With r2SCAN+rVV10, we obtain for C$_{20}$H$_{14}$CdN$_{16}$S$_{2}$ (space group P-1, #2) a bulk modulus of 19 GPa.

Experimentally, MoB2 (P6/mmm) has a bulk modulus of 317 GPa (powder, synchrotron XRD in a diamond anvil cell to 32.1 GPa). Calculations on alpha-molybdenum diboride with DFT-r2SCAN yield a bulk modulus of 314 GPa.

Calculations on SrY$_{4}$Mg$_{5}$ (space group P4/mmm, #123) with DFT-r2SCAN yield a bulk modulus of 38 GPa.

With r2SCAN+rVV10, we obtain for C$_{16}$H$_{12}$CoN$_{2}$O$_{4}$ (space group Cc, #9) a bulk modulus of 19 GPa.

With DFT-r2SCAN, we obtain for Na$_{6}$VH$_{8}$ (space group Fm-3m, #225) a bulk modulus of 27 GPa.

With DFT-r2SCAN, we obtain for Y2Rh3Si (space group R-3m) a bulk modulus of 154 GPa.

With DFT-r2SCAN, we obtain for Ta$_{5}$Fe (space group C2/m, #12) a bulk modulus of 193 GPa.

With DFT-HSE06, we obtain for LaAgMgCd4 (space group P4/mmm) a bulk modulus of 47 GPa.